DFT results

Compound, Space group, Method, Remark, Result, experiment
NiPtZn2, #123, r2SCAN, -, energy above hull 12 meV/atom; cohesive energy 3.76 eV/atom; states at Fermi level 0.29 per eV per atom; unenhanced Sommerfeld coefficient 2.76 mJ/(mol K²); density 12.3 g/cm³; formation energy with spin-orbit coupling -0.427 eV/atom, -
CuGaSeS, #24, r2SCAN, -, isochoric heat capacity (50 K) 28.8 J/(mol K); isochoric heat capacity (100 K) 58.4 J/(mol K); isochoric heat capacity (200 K) 84.4 J/(mol K); isochoric heat capacity (298 K) 92.0 J/(mol K); isochoric heat capacity (600 K) 97.6 J/(mol K); isochoric heat capacity (1000 K) 99.2 J/(mol K), -
SrY5Ag6, #65, r2SCAN, -, energy above hull 29 meV/atom; cohesive energy 3.59 eV/atom; states at Fermi level 0.61 per eV per atom; unenhanced Sommerfeld coefficient 17.3 mJ/(mol K²); density 6.64 g/cm³, -
rock salt scandium monoantimonide (ScSb), #225, r²SCAN+rVV10, -, isochoric heat capacity (50 K) 15.6 J/(mol K); isochoric heat capacity (100 K) 33.4 J/(mol K); isochoric heat capacity (200 K) 44.6 J/(mol K); isochoric heat capacity (298 K) 47.4 J/(mol K); isochoric heat capacity (600 K) 49.2 J/(mol K); isochoric heat capacity (1000 K) 49.6 J/(mol K), -
Tb3Co7Be2, #166, "PBEsol, harmonic, at constant volume", -, harmonic heat capacity at 298 K by PBEsol 270 J/(mol K), -
Ti3InO, Pm-3m, PBEsol+DMFT, -, electronic heat capacity coefficient γ 33.845 mJ/(mol K²), -
Ba2MnHfSe5, #36, r²SCAN+rVV10, -, vibrational entropy (50 K) 58.5 J/(mol K); vibrational entropy (100 K) 153.0 J/(mol K); vibrational entropy (200 K) 286.2 J/(mol K); vibrational entropy (298 K) 370.8 J/(mol K); vibrational entropy (600 K) 524.7 J/(mol K); vibrational entropy (1000 K) 639.0 J/(mol K), -
Ga2NAs, R3m, PBEsol, -, lowest optical phonon at the zone centre (negative if imaginary) 77.59 cm⁻¹; mean linear thermal expansion coefficient at 300 K 7.684 10⁻⁶/K; thermal expansion coefficient across the c axis at 300 K 7.732 10⁻⁶/K; thermal expansion coefficient along the c axis at 300 K 7.589 10⁻⁶/K; mean Grüneisen parameter at 300 K 1.010; heat capacity at constant pressure at 300 K 88.12 J/(mol K), -
Ti5GaSi2, #140, r2SCAN, -, energy above hull 43 meV/atom; cohesive energy 5.11 eV/atom; states at Fermi level 0.66 per eV per atom; unenhanced Sommerfeld coefficient 12.40 mJ/(mol K²); density 4.81 g/cm³, -
Fe2InSi, #123, PBEsol+DMFT, -, electronic heat capacity coefficient γ 27.704 mJ/(mol K²), -
HfTa3C4, #221, r2SCAN, -, vibrational entropy (50 K) 12.8 J/(mol K); vibrational entropy (100 K) 49.6 J/(mol K); vibrational entropy (200 K) 114.4 J/(mol K); vibrational entropy (298 K) 168.0 J/(mol K); vibrational entropy (600 K) 285.6 J/(mol K); vibrational entropy (1000 K) 381.6 J/(mol K), -
TiNi8Ga3, P2/m, "r²SCAN, harmonic", -, ratio of the lowest phonon gap's upper edge to its lower (1 if there is no gap) by r2SCAN 1; zero-point energy by r2SCAN 36.2 meV per atom; vibrational entropy at 298 K by r2SCAN 344 J/(mol K); harmonic heat capacity per volume at 298 K by r2SCAN 3.34 MJ/(m³·K), -
La2RuPt3P4, P-4m2, r2SCAN, -, energy above hull 108 meV/atom; cohesive energy 5.58 eV/atom; states at Fermi level 0.30 per eV per atom; unenhanced Sommerfeld coefficient 7.0 mJ/(mol K²); density 10.23 g/cm³; formation energy with spin-orbit coupling -1.096 eV/atom, -
CrNbWN3, #156, PBEsol+DMFT, not the ground state, electronic heat capacity coefficient γ 21.714 mJ/(mol K²), -
Ti8PdAg3, #123, r2SCAN, -, energy above hull 3 meV/atom; cohesive energy 4.32 eV/atom; states at Fermi level 0.54 per eV per atom; unenhanced Sommerfeld coefficient 15.4 mJ/(mol K²); density 6.69 g/cm³, -
Hf2Ru6B, Fm-3m, r2SCAN, -, energy above hull 87 meV/atom; cohesive energy 6.71 eV/atom; states at Fermi level 1.08 per eV per atom; unenhanced Sommerfeld coefficient 22.86 mJ/(mol K²); density 12.64 g/cm³; formation energy with spin-orbit coupling -0.417 eV/atom, -
ordered NiRh2Ga0.5Al0.5, #123, r2SCAN, -, energy above hull 10 meV/atom; cohesive energy 5.18 eV/atom; states at Fermi level 0.84 per eV per atom; unenhanced Sommerfeld coefficient 7.96 mJ/(mol K²); density 10.05 g/cm³, -
Pd3Ge, Pm-3m, PBEsol+DMFT, -, electronic heat capacity coefficient γ 1.480 mJ/(mol K²), -
AlMo4S8, F-43m, r2SCAN, -, vibrational entropy (50 K) 14 J/(mol K); vibrational entropy (100 K) 65 J/(mol K); vibrational entropy (200 K) 187 J/(mol K); vibrational entropy (298 K) 289 J/(mol K); vibrational entropy (600 K) 495 J/(mol K); vibrational entropy (1000 K) 656 J/(mol K), -
Ti3Zn2Ga2, #65, r2SCAN, -, energy above hull 35 meV/atom; cohesive energy 3.63 eV/atom; states at Fermi level 0.51 per eV per atom; unenhanced Sommerfeld coefficient 8.40 mJ/(mol K²); density 6.45 g/cm³, -
NpPd5Al2, #139, r2SCAN, -, energy above hull 0.0 meV/atom; cohesive energy 4.86 eV/atom; states at Fermi level 0.30 per eV per atom; unenhanced Sommerfeld coefficient 5.60 mJ/(mol K²); density 10.58 g/cm³; formation energy with spin-orbit coupling -0.844 eV/atom, Sommerfeld coefficient 200 mJ/(mol K²) (from the heat capacity)
ordered NbMo0.5W0.5S3Se, #1, PBEsol+DMFT, -, electronic heat capacity coefficient γ 3.384 mJ/(mol K²), -
CrRh2Pt, #123, r2SCAN, -, energy above hull 1 meV/atom; cohesive energy 5.25 eV/atom; states at Fermi level 1.00 per eV per atom; unenhanced Sommerfeld coefficient 9.48 mJ/(mol K²); density 13.44 g/cm³; formation energy with spin-orbit coupling -0.237 eV/atom, -
Sr6BiAl(BO3)6, #148, r2SCAN, -, isochoric heat capacity (50 K) 102 J/(mol K); isochoric heat capacity (100 K) 259 J/(mol K); isochoric heat capacity (200 K) 438 J/(mol K); isochoric heat capacity (298 K) 541 J/(mol K); isochoric heat capacity (600 K) 691 J/(mol K); isochoric heat capacity (1000 K) 752 J/(mol K), -